Computed values

DFT-HSE06 gives Li4Ni3Fe(PO4)4 [Pm, #6] a phonon mean free path at which the normalized cumulative κL reaches 0.5 (BTE with HSE06, T = 300 K) of 14.0 nm and a four-phonon scattering rate normalized to the total rate for heat-carrying phonons at 300 K (BTE at the HSE06 level) of 8.9 %.

DFT-PBEsol predicts that LaNiNb2O7Br [P4/mmm, #123] has a formation enthalpy of -2.5 eV atom⁻¹.

the study of a defect (r²SCAN, against HSE06's band edges) predicts that interstitial H in Sr2As7I [P21/m] has a formation energy of the defect with the Fermi level at mid-gap, under growth conditions that favour it of 1.20 eV and a formation energy of H_i⁺ at the VBM of 0.46 eV.

DFT-r2SCAN gives KBi(CO3)2 [C2/c, #15] an effective mass of holes at an angle of 15° to [101] of 4.2 m₀, a m*h,b of 5.2 m₀ and an effective mass of holes at an angle of 3° to [10−1] of 28 m₀.

DFT-r2SCAN gives LaPt2Cu [R-3m, #166] an unscreened Drude plasma energy of 3.11 eV, a smallest eigenvalue of the unscreened plasma frequency tensor of 2.62 eV, a lowest-energy plasmon of 12.77 eV, a −ε1/ε2 at 633 nm of 0.12, a solar absorptance of an opaque sample of 41 % and a T_lum (film thickness 10 nm) of 22 %.

DFT-r2SCAN predicts that B6Sb [R-3m, #166] has a modulus of elasticity in shear of 146 GPa, a Young's modulus E of 340 GPa, a negative ratio of transverse to axial strain of 0.16, a mass density of 4.29 g/cc, an inverse volume compressibility of 166 GPa and a universal anisotropy of 0.06.

r²SCAN+SOC predicts that CoRuSe4 [P2_1/c, #14] has a spin contribution to the magnetization of 0.11 T.

DFT-HSE06 predicts that Cs3SbO3(110) surface [P2_13, #198] (top layer O, then CsO2, from the bulk band edges) has a surface electron affinity χ of 0.2 eV.

In the lab, CoGa3 (P42/mnm) shows a formation enthalpy of -117.6 kJ/mol (powder, 298 K, direct synthesis calorimetry). DFT-r2SCAN gives CoGa3 [P42/mnm] a formation enthalpy of -0.2 eV atom⁻¹.

DFT-r2SCAN gives CsNa2VO4 [I-42m, #121] an electron density-of-states effective mass of 2.0 m₀, an effective density of states in the conduction band at 300 K of 6.9e+19 cm^-3, a ΔE to next CB of 0.32 eV, a valence-band hole effective mass of 2.5 m₀, a DOS effective mass m*_DOS (holes) of 11 m₀ and a 300 K effective density of valence-band states NV of 9.2e+20 cm^-3.

DFT-r2SCAN predicts that a two-dimensional (2D) nanosheet of V2CS2 [P-3m1, #164] (2 layers thick) has a work function Φ of 5.6 eV.

DFT-HSE06 gives KLi2Sb [R3m, #160] a theoretical energy band gap of 1.0 eV.

DFT-r2SCAN gives Au2Zn [P63/mmc] a DOS at the Fermi level of 0.27 per eV per atom.

HSEsol predicts that KVWO6 [Cc] has a theoretical smallest direct band-gap energy Eg,dir of 4.00 eV, a mass density of 4.67 g/cc and a ΔE vs. competing phases of 10 meV/atom.

r²SCAN+rVV10 gives C13H18N2O3 [P2_1, #4] a minimum carbon–hydrogen bond distance d_min of 1.08 Å, a minimum carbon–nitrogen bond distance d_min of 1.29 Å, a minimum carbon–oxygen bond distance d_min of 1.35 Å, a minimum N–N interatomic distance of 1.36 Å and a minimum C–C interatomic distance of 1.38 Å.

DFT-r2SCAN predicts that NdMnSbO [P4/nmm] (at 300 K) has a κph of 6.2 W/m-K, a κ_lat without phonon-isotope scattering of 6.2 W/m-K, a phonon thermal conductivity κph in grains of size 100 nm of 4.2 W/m-K, a lattice contribution to the thermal diffusivity of 3.4 mm²/s, a ρc_v of 1.80 MJ/(m³ K) and an anharmonic phonon linewidth as a percentage of phonon frequency (weighted by heat capacity) of 1.1.

DFT-r2SCAN gives Nb2W3Mo [Imma, #74] a DOS at the Fermi level (SOC included) of 0.43 per eV per atom.

DFT-r2SCAN gives the Gd/GaN (000-1) metal-semiconductor junction a specific interface energy γi of -3.66 J m⁻².

DFT-PBEsol gives SnGe7C4 [P3m1] (+1% uniaxial strain along [11-20], other dimensions held) a min. optical phonon freq. at Γ (imag. as negative) of 41.98 1/cm.

DFT-r2SCAN predicts that Y12Co6Te [Im-3, #204] has an absolute value of the spin moment μS at the Co site (SOC included) of 0.95 μB and a net spin magnetisation including spin-orbit coupling of 1.95 μB per formula unit.

DFT-PBEsol gives NaAsTe2 [R-3m] an electron effective mass of 0.11 m₀.

r²SCAN shifted to the HSE06 gap predicts that AgBiMo2O8 [I-4m2] has an ordinary index no at 589 nm (E ⊥ c) of 2.17 and a refractive index nc at 589 nm of 2.33.

DFT-r2SCAN gives Sc4Ru2RhGa [R-3m, #166] a Sc 3d orbital occupancy per atom of 1.8, an occupied Sc 3d band centre relative to EF of -2.12 eV, a Ru 4d orbital occupancy per atom of 7.5, an occupied Ru 4d band centre relative to EF of -2.03 eV, a Rh 4d orbital occupancy per atom of 8.4 and an occupied Rh 4d band centre relative to EF of -2.80 eV.

r²SCAN+rVV10 predicts that YCuSnSe3 [P2_1/m, #11] has an electron effective mass of 0.58 m₀.

DFT-r2SCAN predicts that Y2ScGe2 [P4/mbm, #127] has a μ_Y of 0.05 μB and a μ_Sc of 0.16 μB.

r²SCAN+U+rVV10 predicts that KHg2MnCl8 [P-1, #2] has an electron effective mass of 10.00 m₀.

DFT-r2SCAN gives PtCu2Au [Pmmm] a DOS at the Fermi level of 0.29 per eV per atom.

DFT-r2SCAN gives PdTiCl6 [C2] a mass density of 2.18 g/cc, a ΔE vs. competing phases of 28 meV/atom and an atomization energy per atom of 3.44 eV atom⁻¹.

DFT-r2SCAN gives Bi-site Sb in Ga3Bi [P4mm, #99] (1/8 substitution) an energy of substitution of -0.1 eV.

r²SCAN+rVV10 gives InAsO3 [Pnma, #62] a V/N of 12 Å3/atom.

DFT-r2SCAN predicts that Pd4AgAu3 [P2/m, #10] (remark: metallic, and in good metals electrons carry most of the heat) has a K/G of 3.72, a longitudinal elastic wave velocity (vl) of 3.89 km/s, a transverse acoustic velocity of 1.73 km/s, an average sound velocity of 1.95 km/s, a ΘD of 230 K and a theoretical minimum κL of 0.64 W/m-K.

r²SCAN+rVV10 gives C8H3BrO4Zn [P2_1/c, #14] a K0 of 15 GPa.